DFT results

crystal & space group & system & functional & calculated band gap [eV] & measured \\
\hline
triclinic RbKCo2Cl8 & P-1 & - & hybrid DFT (HSE06) & 2.5 & - \\
cubic (NO)(AsF6) & I213 & - & hybrid DFT (HSE06) & 5.1 & - \\
monoclinic Cs3RbRh2O6 & C2/m & - & hybrid DFT (HSE06) & 2.0 & - \\
trigonal RuCoCu2Al6 & P3m1 & - & hybrid DFT (HSE06) & 0.0 & - \\
cubic Tl2ThTeO6 & Fm-3m & - & hybrid DFT (HSE06) & 3.4 & - \\
trigonal HgPd2Cu3 & P-3m1 & - & vdW-DF-cx & 0.0 & - \\
orthorhombic GaAl3N4 & Pmn21 & - & hybrid DFT (HSE06) & 5.0 & GaAl3N4 (alloy, P63mc): band gap = 5.2 eV (film, doped, 295 K, photoluminescence) \\
triclinic C18H16Cl2N2O2 & P-1 & - & hybrid DFT (HSE06) & 4.9 & - \\
trigonal Pb3Mg3(TeO6)(PO4)2 & P321 & - & hybrid DFT (HSE06) & 4.8 & band gap = 4.96 eV (trigonal) \\
monoclinic Zn2PtBr8 & C2/m & - & hybrid DFT (HSE06) & 2.3 & - \\
tetragonal Na2PbSiSe4 & I-42m & using the Na2BaSiSe4 cell parameters & HSE12s & 2.3 & - \\
orthorhombic C6HN2OS4 & Fdd2 & - & hybrid DFT (HSE06) & 0.0 & - \\